Calculations on TlNiInF6 (space group P312) with PBEsol (remark: doubtful: two programs disagree under PBEsol; without LO-TO splitting) yield a highest phonon wavenumber at q = 0 (without LO–TO splitting) of 457 1/cm. With AM05, we obtain for fluorite-type LuH2 (space group Fm-3m) a DOS near EF (about ±0.2 eV) of 0.191 states/eV per atom and a Fermi-surface average of vF of 7.244 10⁵ m/s. With r2SCAN, we obtain for Zr5Fe4Rh (space group P4/mmm) a Bader partial charge averaged over Zr sites of 1.28 e, a Bader partial charge averaged over Fe sites of -1.22 e and a Bader partial charge averaged over Rh sites of -1.54 e. Calculations on rock-salt lithium chloride (space group Fm-3m, cubic) with HSE06 yield a calculated bandgap energy of 7.76 eV. When LiCl (Fm-3m) is measured, the band gap is 9.4 eV. With r2SCAN, we obtain for Sb_{I}^× in KMnSbI6 (space group P312, trigonal) (27-atom cell) (remark: doubtful: the run may have ended in a false, metastable or unconverged electronic or spin state) a total magnetization of the cell of 15 μB. Calculations on RbCdCl2Br (space group P4/mmm) (-1% uniaxial strain along [001]) with PBEsol yield an average volume per atom of 28.9 Å³ per atom. With r2SCAN, we obtain for Sc2P3N7 (space group P-421m) (at 600 K) a phonon frequency below which 50% of the heat is carried of 92 1/cm and a phonon frequency below which 90% of the heat is carried of 464 1/cm. With r2SCAN, we obtain for CrPt8Ga2 (space group C2/m) a Bader partial charge averaged over Cr sites of 1.18 e, a Bader partial charge averaged over Pt sites of -0.39 e and a Bader partial charge averaged over Ga sites of 0.97 e. With r2SCAN, we obtain for La2RhCu (space group Amm2, orthorhombic) a Cu 3d orbital occupancy per atom of 9.7 and an occupied Cu 3d band center relative to the Fermi level of -3.36 eV. With HSE03, we obtain for Hf2IrAl5 (space group C2/m, monoclinic) (on the lattice of Ti2IrAl5) a calculated bandgap energy of 0.00 eV. With AM05, we obtain for Ga4AlBN6 (space group R3, rhombohedral) a hole eff. mass (directional harmonic avg.) of 0.694 m₀. With PBEsol, we obtain for the FePd2Ni6 (010) surface (space group C2/m, monoclinic) (7.1 Å film) an E_vac − EF of 4.94 eV. Calculations on orthorhombic potassium calcium trifluoride (space group Pnma, orthorhombic) with r2SCAN yield an average second-order on-site IFC of K atoms of 40 N/m, an average second-order on-site IFC of Ca atoms of 177 N/m and an average second-order on-site IFC of F atoms of 73 N/m. Calculations on Ge_{Si} in YCo2Si2 (space group I4/mmm, tetragonal) (10% Ge) with r2SCAN yield an a-axis length of 3.861 Å, a c-axis lattice parameter of 9.752 Å, a mean dopant-site bond length (CN = 5) of 2.363 Å and a relative change in mean atomic volume of 0.709 %. With r²SCAN+rVV10, we obtain for a self-trapped electron in BaY2Te4 (space group Pnma) (remark: no self-trapped carrier was found) a polaron binding energy of 0.00 eV. Calculations on Sb_{i} in calcium pyroantimonate (space group Imma, orthorhombic) (in the growth that favours it most) with r²SCAN with HSE06 band edges (remark: further charges may be stable) yield a defect formation energy with EF halfway between the VBM and CBM of 2.83 eV. Calculations on Cs2HgSn3Se8 (space group P212121, orthorhombic) with PBE+D3 yield an a-axis length of 7.954 Å, a length of lattice vector b of 12.554 Å and a c-axis lattice parameter of 18.543 Å. When it is measured, a = 7.92, b = 12.666, c = 18.538 Å (293 K, diffraction, on the paper's own axes). With HSEsol, we obtain for KLaTe2 (space group R-3m, rhombohedral) a calculated bandgap energy of 2.15 eV. Calculations on BaTbAgS3 (space group C2/m, monoclinic) with r²SCAN+rVV10 yield an average second-order on-site IFC of Ag atoms of 32 N/m, an average second-order on-site IFC of Ba atoms of 85 N/m, an average second-order on-site IFC of Tb atoms of 125 N/m and an average second-order on-site IFC of S atoms of 95 N/m. With r2SCAN, we obtain for NaY2AgS4 (space group Imma, orthorhombic) a nearest-neighbour Y–S distance of 2.74 Å, a nearest-neighbour Ag–S distance of 2.85 Å and a nearest-neighbour Na–S distance of 2.87 Å. Calculations on Cu2CdSiSe2S2 (space group Fmm2, orthorhombic) with r2SCAN yield a strongest infrared line wavenumber of 462 1/cm, an IIR of the strongest band of 580 km/mol, a summed IR intensity ΣI_IR of 1978 km/mol and a highest polar LO phonon frequency of 489 1/cm. With r²SCAN+rVV10, we obtain for CdInPSe (space group R3m) a mean energy of the filled phosphorus 3p states measured from the valence band edge of -2.18 eV, a Se 4p orbital occupancy per atom of 5.0 and a mean energy of the filled selenium 4p states measured from the valence band edge of -2.34 eV. Calculations on quadruple perovskite Cs4Bi2MnCl12 with r²SCAN+U+rVV10 yield a square root of the per-axis mean-square displacement (MSD) of Cs at 0 K of 0.054 Å, a square root of the per-axis mean-square displacement (MSD) of Bi at 0 K of 0.037 Å, a square root of the per-axis mean-square displacement (MSD) of Mn at 0 K of 0.049 Å and a square root of the per-axis mean-square displacement (MSD) of Cl at 0 K of 0.071 Å. With r²SCAN shifted to the HSE06 gap, we obtain for Cs2Ba(SeO3)2 (space group R-3m) a direct absorption edge (α = 1 μm⁻¹) of 5.66 eV, a calculated energy difference ΔE (absorption onset minus band gap) of 0.07 eV, a direct absorption edge (α = 10 μm⁻¹) of 5.81 eV, a 589 nm absorption coefficient due to k-conserving transitions of 0.00 per μm and a limiting efficiency of a 0.5-micrometre-thick solar cell based on the direct absorption spectrum of 0.0 %.